formula & space group & system & method & result & experimental value \\
\hline
FeGa$_{4}$Al & I4/mcm, tetragonal & - & GGA-PBEsol & unit-cell parameter a 6.207 Å; c 9.498 Å; ρ 6.566 g/cm^3; average distance from each atom to its closest neighbor 2.491 Å; shortest center-to-vertex distance in the Al coordination polyhedron 2.374 Å; longest Al–X distance (X = first-shell neighbor) 2.374 Å & - \\
B$_{5}$PAs$_{4}$ & R3m, rhombohedral & - & r²SCAN & unit-cell parameter a 3.349 Å; c 41.03 Å; ρ 4.808 g/cm^3; average distance from each atom to its closest neighbor 2.033 Å & - \\
ZrCoSiGe & R3m & As substituting for Si, 25% As & r²SCAN & unit-cell parameter a 3.831 Å; c 14.42 Å; mean dopant–neighbour distance over the 3 closest atoms 2.337 Å; volume change per atom 1.455 % & - \\
CdHg2ZnS4 & Fmm2 & - & HSE & unit-cell parameter a 8.204 Å; unit-cell edge length b 8.199 Å; c 11.54 Å; ρ 6.053 g/cm^3; average distance from each atom to its closest neighbor 2.436 Å & - \\
MoNi$_{14}$Ge & P4/mmm, tetragonal & - & GGA-PBEsol & unit-cell parameter a 4.982 Å; c 6.954 Å & - \\
Sr$_{3}$Cu$_{2}$Sc$_{2}$O$_{5}$S$_{2}$ & I4/mmm, tetragonal & - & BLYP & unit-cell parameter a 4.133 Å; c 26.827 Å & a = 4.07, c = 26.02 Å (powder X-ray diffraction) \\
MgGa4O7 & C2/c & at 6 GPa & r²SCAN & unit-cell parameter a 12.32 Å; unit-cell edge length b 8.746 Å; c 5.409 Å; ρ 4.896 g/cm^3; average distance from each atom to its closest neighbor 1.826 Å; shortest center-to-vertex distance in the Ga coordination polyhedron 1.788 Å & - \\
Ba(N3)2 & P21/m & - & revPBE & unit-cell parameter a 5.597 Å; unit-cell edge length b 4.494 Å; c 10.046 Å; lattice angle β 98.73 ° & a = 5.448, b = 4.399, c = 9.613 Å (single crystal, single-crystal X-ray diffraction, on the paper's own axes) \\
CuGePS & R3m & - & r²SCAN & unit-cell parameter a 3.747 Å; c 18.46 Å; ρ 4.420 g/cm^3; average distance from each atom to its closest neighbor 2.215 Å; shortest center-to-vertex distance in the S coordination polyhedron 2.210 Å; longest S–X distance (X = first-shell neighbor) 2.284 Å & - \\
ZnInAsSe & R3m, rhombohedral & - & HSE & unit-cell parameter a 4.201 Å; c 20.41 Å; ρ 5.335 g/cm^3; average distance from each atom to its closest neighbor 2.508 Å; shortest center-to-vertex distance in the As coordination polyhedron 2.447 Å; longest As–X distance (X = first-shell neighbor) 2.583 Å & - \\
Ti2Ru3P2 & R3m & - & HSE & unit-cell parameter a 4.097 Å; c 20.08 Å; ρ 7.867 g/cm^3; average distance from each atom to its closest neighbor 2.462 Å & - \\
Sc$_{4}$CNSe$_{2}$ & P2/m, monoclinic & - & r²SCAN & unit-cell parameter a 6.000 Å; unit-cell edge length b 3.469 Å; c 6.398 Å & - \\